Computed values

orthorhombic hafnium arsenide HfAs<sub>2</sub> in Pnma | r2SCAN | volume: 18.8 Å3/atom
In4AlGa5As8Bi2 in C2 | PBEsol | volume: 26.6 Å3/atom
V2W2CN in I-4m2 | SevenNet-l3i5 (machine-learned potential) | volume: 11.7 Å3/atom
Mg5Pt4Cu in P4/mmm | r2SCAN | volume: 15.4 Å3/atom
Ca3Ga2Ge3O12 in Ia-3d | r2SCAN | volume: 11.5 Å3/atom [experiment: volume = 11.51 Å³/atom (300 K, diffraction)]
HfGaAl in P-6m2 | r2SCAN | volume: 17.1 Å3/atom
cubic PrMgNi<sub>4</sub> intermetallic in F-43m | r2SCAN | volume: 14.7 Å3/atom
rhombohedral manganese tin fluoride MnSnF<sub>6</sub> in R-3 | r2SCAN+U | volume: 14.5 Å3/atom [experiment: volume = 14.93 Å³/atom (diffraction)]
orthorhombic Cu<sub>2</sub>GeS<sub>3</sub> in Imm2 | PBEsol | volume: 18.1 Å3/atom
monoclinic Sc<sub>2</sub>Br<sub>2</sub>Cl in C2/m | r2SCAN+rVV10 | volume: 26.5 Å3/atom
monoclinic Sb<sub>3</sub>O<sub>4</sub>Cl in P2/c | r2SCAN | volume: 18.3 Å3/atom
rhombohedral LaNiO<sub>3</sub>, (0001) in-plane biaxial strain of +3% | HSE06 | volume: 11.4 Å3/atom [experiment: unstrained LaNiO3 (R-3c): volume = 11.30 Å³/atom (diffraction)]